First-principles data

MgV₂ZrO₆ [R3, no. 146], spin-polarized, FM / DFT-r2SCAN / largest spin moment on one atom 1.869 μB
rhombohedral lanthanum iron oxide, at a pressure of 7.5 GPa / DFT-HSE06 / largest spin moment on one atom 4.160 μB; vs measured: LaFeO3 (orthorhombic perovskite, Pnma) at ambient pressure: ordered moment = 4.6 μB (for Fe)
Ca₂VO₄ [Pbam, no. 55], spin-polarized, FM / r2SCAN+SOC / largest spin moment on one atom 1.010 μB / largest orbital moment on one atom, in size 0.014 μB
molybdenum(III) iodide (MoI₃) [C2/m, no. 12] / rev-vdW-DF2 / largest spin moment on one atom 2.340 μB
InGaAlVAs₄ [Pm, no. 6], ε = +2.4% along [100], all other strain components zero / r2SCAN0 / largest spin moment on one atom 2.030 μB / energy relative to the unstrained cell 5.179 meV/atom / uniaxial stress, positive in tension 2.820 GPa
NpBr3 [P63/m], +1.6% biaxial strain in the (0001) plane / DFT-HSE06 / largest spin moment on one atom 3.838 μB / energy relative to the unstrained cell 1.350 meV/atom / mean in-plane stress, positive in tension 0.418 GPa
BaMnOsO₆ [P312, no. 149], (0001) biaxial strain, ε = -1.5% / HSEsol / largest spin moment on one atom 2.951 μB
MnCu₂SnTe₃Se [Cm, no. 8], fixed MgCu₂SnTe₃Se cell / DFT-HSE06 / largest spin moment on one atom 4.563 μB
Ho₂CN₂O₂ [P3̄m1, no. 164], at a pressure of 5 GPa / TASK / largest spin moment on one atom 3.877 μB
MnV₂S₆ [C2/m, no. 12] / HSE06+D3(BJ) (remark: doubtful) / largest spin moment on one atom 3.109 μB
Ti₄Cr₃N₇ [I4mm, no. 107] / HSEsol (remark: not the ground state) / largest spin moment on one atom 2.488 μB
Ba2OsBiO6 [R-3], +1.5% uniaxial strain along [1-100] / r2SCAN+D3(BJ) (remark: not the ground state) / largest spin moment on one atom 1.623 μB / energy relative to the unstrained cell 0.923 meV/atom / uniaxial stress, positive in tension 1.714 GPa
SrCu₃O₄ [Cmmm, no. 65] / DFT-HSE06 (remark: doubtful) / largest spin moment on one atom 0.651 μB
ZrRuFeSn [F4̄3m, no. 216], fixed ZrRuFeGe cell / DFT-r2SCAN / largest spin moment on one atom 0.001 μB / Poisson's ratio (Hill average) 0.290 / longitudinal speed of sound in a polycrystal 6.845 km/s / transverse speed of sound in a polycrystal 3.724 km/s / elastic Debye temperature 508.5 K
Cu2MnHfS4 [I-42m], +2% biaxial strain in the (010) plane / vdW-DF-C09 / largest spin moment on one atom 4.301 μB
RbErTe2 [R-3m], on the lattice of KErTe2 / HISS / largest spin moment on one atom 3.010 μB
TiCoNiAl [F4̄3m, no. 216] / PBEsol+SOC (remark: doubtful) / largest spin moment on one atom 0.467 μB
NaTlFe₂Se₄ [C2, no. 5], fixed NaTlFe₂S₄ cell / PBE0 / largest spin moment on one atom 3.309 μB
CoNbO₃ [R3̄, no. 148] / PBEsol+SOC / largest spin moment on one atom 1.854 μB / largest orbital moment on one atom, in size 0.151 μB
barium iron tantalate (Ba₂FeTaO₆) [P4/mmm, no. 123], (001) biaxial strain, ε = +1.6% / HSE12s (remark: not the ground state) / largest spin moment on one atom 4.347 μB